DFT results

r2SCAN predicts that V₂PdO₆ (space group C2/m) has a formation energy of -2.0 eV/atom. r2SCAN+rVV10 predicts that HgNpSnI6 (space group P312) has an energy above hull of 124 meV/atom, a cohesive energy of 2.72 eV/atom, a density of 5.40 g/cm³ and a formation energy with spin-orbit coupling of -0.712 eV/atom. r2SCAN gives IrCo₃ (space group Pmm2) a site moments (Ir) of 0.61 μB. r2SCAN+rVV10 predicts that UCdPb₂S₆ (space group R3) has a mean Bader basin volume (Pb) of 25.3 Å³, a mean Bader basin volume (Cd) of 16.8 Å³, a mean Bader basin volume (U) of 17.4 Å³ and a mean Bader basin volume (S) of 28.1 Å³. r2SCAN predicts that ZnAu₁₄Cu (space group Amm2) has a resistivity times mean free path along worst axis of 14.2 ×10⁻¹⁶ Ω m². r2SCAN gives Pd₂La₂O₅ (space group P4₂/m) a vibrational free energy (50 K) of 56 meV/atom, a vibrational free energy (100 K) of 54 meV/atom, a vibrational free energy (200 K) of 43 meV/atom, a vibrational free energy (298 K) of 24 meV/atom, a vibrational free energy (600 K) of -73 meV/atom and a vibrational free energy (1000 K) of -258 meV/atom. r2SCAN gives Sn₄PtCo (space group R3̄m) a states at the Fermi level of 0.25 per eV per atom. HSE06 gives YScO3 (space group Pnma) a formation energy of -3.7 eV/atom. r2SCAN+rVV10 predicts that ZnGeAs₂(110) on NdRhO₃(100) has a work of separation of 1.77 J/m², a shortest distance across of 1.83 Å and an interface dipole of 0.298 eV. r2SCAN with the coupling to phonons predicts that In₆Ni₄Ca (space group P6̄m2) (spin-orbit: if heavy) has a Sommerfeld coefficient γ in r2SCAN, with any correction for spin-orbit coupling of 11.69 mJ/(mol K²). r2SCAN+rVV10 gives PdNbS₃ (space group Pm) a formation energy of -0.9 eV/atom. r2SCAN gives SnGaLaSrO₆ (space group P2₁) a formation energy of -2.7 eV/atom. PBEsol gives chalcostibite copper antimony disulfide a volume of 20 Å³/atom. When it is measured, the volume is 20.69 Å³/atom (diffraction). r2SCAN predicts that Ba₂SrP₂O₈ (space group R3̄m) has a bulk modulus of 83 GPa. mBEEF predicts that RuHfN₂ (space group Pmma) (remark: doubtful: it includes the strain energy of another functional's geometry) has a formation energy of -0.6 eV/atom. HSE06 gives a (101)-oriented surface of AgLaF₄ (space group P4/mmm) (9.9 Å thick) a mean distance to the nearest neighbour of 2.401 Å, a distance between the film's outermost nuclei of 8.558 Å and a shortest distance between two atoms of 2.288 Å. r2SCAN+U gives V₂FeO₆ (space group C2/m) an elastic constant (C11) of 125 GPa, an elastic constant (C12) of 75.6 GPa, an elastic constant (C13) of 28.7 GPa, an elastic constant (C22) of 227 GPa, an elastic constant (C23) of 65.1 GPa and an elastic constant (C33) of 89.0 GPa. r2SCAN predicts that CrScBC (space group P6₃mc) has a volume of 11 Å³/atom. LDA predicts that Pb₃Sb₂O₈ (space group C2/m) (ε_biax = +3% in the (001) plane, all other strains zero) has an electron effective mass of 0.37 m_e. r2SCAN+SOC predicts that C₁₈H₁₀O₃S₃ (space group P1̄) has a valence spin splitting of 0.00 meV, a valence spin splitting coefficient α of 0.00 eV Å, a conduction spin splitting of 0.00 meV and a conduction spin splitting coefficient α of 0.00 eV Å. optB88-vdW predicts that ZnP2 (space group P63/mmc) (on the lattice of HgP2) has a density of states within about 0.2 eV of the Fermi level of 0.022 states/eV per atom. r2SCAN+U shifted to the HSE06 gap predicts that Re₂MnSr₄O₁₂ (space group R3̄m) has a theoretical onset above band gap of 0.06 eV, an onset of direct absorption at 10 per μm of 1.73 eV, a direct absorption at 589 nm of 5.7 per μm and an efficiency of an ideal solar cell 0.5 μm thick by direct absorption of 25.1 %. r2SCAN+SOC predicts that positive charge carriers (holes) in GeSbS (space group Pnna) has a Seebeck coefficient at 300 K (doping 1e+18 per cm³) of 630 μV/K, a Seebeck coefficient at 300 K (doping 1e+19 per cm³) of 434 μV/K, a Seebeck coefficient at 300 K (doping 1e+20 per cm³) of 252 μV/K and a Seebeck coefficient at 300 K (doping 1e+21 per cm³) of 109 μV/K. r2SCAN+rVV10 gives ThHBr₂ (space group R3m) a sizes of spin moments (with spin-orbit coupling, Th) of 0.25 μB.